Simulation summary

TaIrCo4 (F-43m); HISS; calculated energy band gap: 0.00 eV
YNbO₄ (#115); evGW0@r²SCAN; calculated energy band gap: 3.05 eV; vs experiment: YNbO4 (C2/c): optical gap 4.4 eV (at an unstated temperature, from Tauc plots of transmittance, on a single crystal)
In₂ZrI₆ (#148); DSH; calculated energy band gap: 2.24 eV
pyrochlore Sc₂Ge₂O₇; HSE06; calculated energy band gap: 5.60 eV
HfTaMg₂ (#123); OFR2; calculated energy band gap: 0.00 eV
ScTe2 (Immm), +1.5% uniaxial strain along [010]; PBEsol; calculated energy band gap: 0.00 eV
C₃BrN (#11), 2 GPa; HSE06+D3; calculated energy band gap: 4.47 eV
Y2GaAlGe (Pmmn); r2SCAN; calculated energy band gap: 0.00 eV
Sm2Tc2O7 (Fd-3m); HSE06 (remark: 4f levels left out); calculated energy band gap: 2.84 eV
CsSb2F7 (C2/c); HSE06; calculated energy band gap: 5.65 eV
Al₂Se₃ (#33), uniaxial [100] strain of -0.8%; HSE06; calculated energy band gap: 1.91 eV; vs experiment: unstrained Al2Se3 (defect wurtzite, P63mc): band gap 3.1 eV (300 K)
Ta₅GeB₂ (#140); r2SCAN; calculated energy band gap: 0.00 eV
ScInN2 (Pmc21), (010) surface, 12.2 Å film; PBEsol; calculated energy band gap: 1.21 eV
SrMg₂CrN₄ (#31); HSE06; calculated energy band gap: 2.80 eV
C36H42O2 (P-1); HSE06; calculated energy band gap: 2.62 eV
Na₃Tl₃PuBr₈ (#166); HSE06; calculated energy band gap: 0.47 eV
Pt₂Ga (#51); r2SCAN; calculated energy band gap: 0.00 eV
Pu(OH)2Cl (P21/m); HSE06; calculated energy band gap: 3.29 eV
MgMn₃Hg₂Te₆ (#5); PBEsol; calculated energy band gap: 0.00 eV
Rb₂Nb₃Cl₉ (#12); HSE06; calculated energy band gap: 1.54 eV
Tl4Ta2S11 (P-1), on the r2SCAN+rVV10 structure; HSE06; calculated energy band gap: 2.14 eV
TlH2PO4 (P21/c); HSE06; calculated energy band gap: 5.52 eV
K₂Sc₂O₂TeS (#25), lattice fixed to that of K₂Ga₂O₂TeS; r2SCAN; calculated energy band gap: 0.00 eV
SrS3 (Aea2), (100) surface, 6.7 Å film; HSE06; calculated energy band gap: 2.25 eV
Li₃MoO₃F₃ (#146), +1% equibiaxial strain in (0001); mTASK; calculated energy band gap: 5.27 eV
Na₃CoIn₃O₈ (#166); HSE06; calculated energy band gap: 2.72 eV
Ga₄GeP₂Se (#121); r2SCAN; calculated energy band gap: 1.31 eV
Bi2GeS (I-42d); HISS; calculated energy band gap: 0.00 eV
2H-WS₂, uniaxial [112̄0] strain of +2%; LC-ωPBE; calculated energy band gap: 5.16 eV; vs experiment: unstrained WS2 (P63/mmc): band gap 1.4 eV (bulk, indirect)
LiPuNb₂N₄ (#10); HSE06; calculated energy band gap: 0.00 eV
InGa2N3 (Cmc21); G0W0 with spin-orbit coupling; calculated energy band gap: 2.27 eV
α-SrSiO3 (C2/c), -1.6% biaxial strain in the (100) plane; HSE06; calculated energy band gap: 6.48 eV